Crystal	Symmetry	System	Theory	Remark	Result	measured
orthorhombic Co2Mn3O8	Pmn2_1	-	r2SCAN+U	without LO-TO splitting	highest optical phonon frequency at Γ 721 cm-1	-
orthorhombic LiCu3S2	Ibam	-	r2SCAN meta-GGA	-	E_above_hull 54 meV per atom; cohesive energy (E_coh) 3.69 eV atom⁻¹; calculated density 4.07 g/cm3	-
rhombohedral Ba3YIrO6	R-3c	-	r2SCAN meta-GGA	-	ion-clamped dielectric constant 4.81; ε_ion 10.2; index of refraction (n) 2.19; birefringence 0.162; below-gap reflectance 0.140; electronic polarisability 23.7 Å³ per formula unit	-
monoclinic Ca2Ag3RuO6	C2/m	-	r2SCAN meta-GGA	-	bulk modulus B 103 GPa	-
γ-In2S3	-	-	r2SCAN+rVV10	-	E_above_hull 34 meV per atom; cohesive energy (E_coh) 3.64 eV atom⁻¹; calculated density 4.78 g/cm3	density 4.75 g/cm³ (γ, layered, stabilised with As); In2S3 (I41/amd): cohesive energy 3.45 eV per atom (heats of formation)
tetragonal YMnC	P4_2/mmc	-	HSE06 hybrid DFT	not the ground state; doubtful	elastic stiffness coefficient c44 53.82 GPa; Poisson's ratio (Hill) 0.265; polycrystalline P-wave velocity 5.672 km/s; polycrystalline transverse sound velocity 3.207 km/s; θ_D from elastic constants 411.7 K	-
double perovskite Ba2HoSbO6	-	ε_biax = -3% in the (001) plane	HSE06 hybrid DFT	not the ground state	net magnetic moment μ 0.40 μ_B/atom	-
amorphous gallium-germanium-silicon-selenium (15 at.% Ga, 27 at.% Ge, 7 at.% Si and 51 at.% Se)	-	-	HSE06 hybrid DFT	a learned potential made the glass	theoretical gap without tail states 2.132 eV	-
cubic WFe4Pt	F-43m	-	r2SCAN meta-GGA	-	plasma energy 3.65 eV; rms Fermi velocity ⟨v_F²⟩^(1/2) 3.11 ×10⁵ m/s; bulk resistivity × electron mean free path 12.0 ×10⁻¹⁶ Ω m²; current spin polarisation P 4 %	-
ordered Hf0.5Zr0.5O2	Pc	(Sr_Hf–Sr_Hf) defect complex, atomically ordered alloy	HSE06 hybrid DFT	the host may rearrange around Sr_Hf–Sr_Hf(0)	metastable transition level ε(0/-1) measured from the VBM 1.74 eV; metastable transition level ε(0/-1) measured down from the CBM 3.84 eV	-
CdZn3Se3Te	P3m1	-	Stillinger-Weber (force field)	-	cell volume per atom 25.2 Å³ per atom	-
Ga2TeS2	Cc	F on Te's site, in the growth that favours it most	r2SCAN+rVV10 with HSE06 band edges	-	defect formation energy at the valence band maximum (q = +1) 0.00 eV; defect formation energy at the valence band maximum (q = -1) 2.67 eV	-
orthorhombic Ir11Zn6B6	Pmmm	-	r2SCAN meta-GGA	-	interband ε_2 at 0.5 eV 46; interband ε_2 at 0.75 eV 30; interband ε_2 at 1 eV 28; interband ε_2 at 1.25 eV 24; interband ε_2 at 1.5 eV 21; interband ε_2 at 2 eV 19	-
monoclinic Ba2MgSi2O7	-	Al_Mg	r2SCAN with HSE06 band edges	-	number of unpaired electrons in the +1 charge state 0.00; number of unpaired electrons in the 0 charge state 1; number of unpaired electrons in the -1 charge state 0.00	-
ScZrPdPt	F-43m	-	r2SCAN meta-GGA	-	interband ε_2 at 0.5 eV 109; interband ε_2 at 0.75 eV 36; interband ε_2 at 1 eV 17; interband ε_2 at 1.25 eV 12; interband ε_2 at 1.5 eV 13; interband ε_2 at 2 eV 7.7	-
triclinic GaS2	P-1	-	r2SCAN+rVV10	-	m_e* 0.43 m_0	-
monoclinic La4SnSbSe2	P2/m	-	r2SCAN+rVV10	-	ε_1 at 633 nm 6.4; ε″(633 nm) 7.9	-
alpha-Mg2C3	-	ε_biax = -2% in the (001) plane	r2SCAN meta-GGA	doubtful	harmonic average of the effective mass of holes over crystal directions 1.285 m_0	-
Nd3RuO7	Amm2	(110) surface, ending in half a plane of O over O and O	r2SCAN meta-GGA	-	average surface formation energy 1.13 J/m²; offset of occupied surface levels above the VB edge 0.76 eV; unoccupied surface-state position below the conduction band edge 0.11 eV; mean direction-averaged surface stress (tensile positive) 0.8 N/m	-
rhombohedral MnGe(BO3)2	R-3	at T = 300 K	r2SCAN+U	-	phonon frequency below which 50% of the heat is carried for a grain size of 100 nm 121 cm-1; phonon frequency below which 90% of the heat is carried for a grain size of 100 nm 283 cm-1	-
monoclinic Fe8Co2Ni	C2/m	-	r2SCAN meta-GGA	-	bulk modulus B 189 GPa	-
monoclinic K4Ti5(CN2)10	C2/m	-	r2SCAN meta-GGA	-	ΔE vs. competing phases 181 meV per atom; density of states at the Fermi energy 0.26 per eV per atom	-
rhombohedral NaLuS2	R-3m	-	DFT-LDA	-	lattice parameter a 3.806 Å; cell parameter along the c axis 19.378 Å	a = 3.887, c = 19.706 Å (diffraction)
cubic Li2AuGe	F-43m	-	r2SCAN meta-GGA	-	absorptive part ε_2 of the interband dielectric function averaged from 800 to 2500 nm 10	-
rhombohedral Ni4Be4P	R3m	-	r2SCAN meta-GGA	-	shear modulus of elasticity 94.9 GPa; Young's modulus 242 GPa	-
KTlInTiCl6	R3	-	r2SCAN meta-GGA	-	net magnetic moment μ 0.10 μ_B/atom	-
tetragonal Rh5TlAl4	P4/mmm	shear strain of +2.4% between the [100] and [001] directions	HSE06 hybrid DFT	-	electronic DOS in a window of about ±0.2 eV centered on the Fermi energy 0.209 states/eV per atom; total energy per atom referenced to zero strain 1.356 meV per atom; shearing stress 1.316 GPa	-
B3N2As	I-4m2	-2.4% uniaxial strain along [001]	r2SCAN meta-GGA	-	total energy per atom referenced to zero strain 7.339 meV per atom; uniaxial stress (tension positive) -11.57 GPa	-
orthorhombic Ni2·H2O	Pma2	-	r2SCAN+rVV10	-	cell volume per atom 8.6 Å³ per atom	-
SrGa2Te2Se2	Cccm	at 300 K	r2SCAN+rVV10	-	κ_L ∥ a (within one 100 nm grain) 1.8 W/m·K; grain-interior phonon thermal conductivity parallel to b at 100 nm grain size 0.95 W/m·K; lattice thermal conductivity κ_L of an individual 100 nm crystallite along the c axis 0.79 W/m·K	-
orthorhombic CaAuIn2	Cmcm	-	r2SCAN meta-GGA	-	worst-axis resistivity scaling figure of merit ρ_0 × λ 24.0 ×10⁻¹⁶ Ω m²	-
pyrite-type SiAs2	Pa-3	-	vdW-DF-cx	-	formation energy from the elements 0.00 eV atom⁻¹	SiAs2 (Pbam): formation enthalpy -0.03835 eV/atom (298 K, direct synthesis drop calorimetry)